{"formula": "HfSnPt (F-43m, 12 atoms per cell, diffraction)", "source": "experimental", "unit-cell volume": "251.2 Å³, or 20.94 Å³ per atom"}
{"formula": "Cr (α-Mn type, I-43m, 58 atoms per cell, 298 K, electrodeposited, X-ray diffraction)", "source": "experimental", "unit-cell volume": "666.5 Å³, or 11.49 Å³ per atom"}
{"formula": "Ti (β (bcc), Im-3m, 2 atoms per cell)", "source": "experimental", "unit-cell volume": "36.93 Å³, or 18.46 Å³ per atom"}
{"formula": "VO(H2PO4)2 (P4/ncc, 64 atoms per cell)", "source": "experimental", "unit-cell volume": "638.4 Å³, or 9.98 Å³ per atom"}